## KI (Pm-3m)
HSE06@PBE results
calculated VBM–CBM gap: 4.20 eV
experiment: KI (Fm-3m): band gap = 6.17 eV

## rocksalt SrS, pressure: 8 GPa
GW (G₀W₀@LDA) results
calculated VBM–CBM gap: 3.71 eV
experiment: SrS (Fm-3m) at ambient pressure: band gap = 4.32 eV (an indirect gap, at an unstated temperature)

## MoPt (Pmma), +2.25% biaxial strain in the (010) plane, other dimensions held
DFT-PBE results
calculated VBM–CBM gap: 0.00 eV

## TiCu2Pt (Fm-3m)
WC results
calculated VBM–CBM gap: 0.00 eV

## CsMgTaO4 (Pna2_1)
DFT-HSE06 results
calculated VBM–CBM gap: 5.82 eV

## YAl2N3 (P-3m1)
GLLB-SC results
calculated VBM–CBM gap: 1.99 eV

## Bi2Cu3S5 (R-3m)
DFT-r2SCAN results
calculated VBM–CBM gap: 0.00 eV

## CaSb2TiS6 (R3)
DFT-r2SCAN results
calculated VBM–CBM gap: 0.77 eV

## LiSr2Ge3 (Fmmm)
DFT-r2SCAN results
calculated VBM–CBM gap: 0.00 eV

## L10 PdAu (P4/mmm)
LDA (VWN) results
calculated VBM–CBM gap: 0.00 eV

## ZnBe(CN2)2 (C222)
evGW0 results
calculated VBM–CBM gap: 5.68 eV

## Li2HgSnSe4 (I-42m)
DFT-HSE06 results
calculated VBM–CBM gap: 1.78 eV
experiment: Li2HgSnSe4 (Pmn21): band gap = 1.93 eV (single crystal)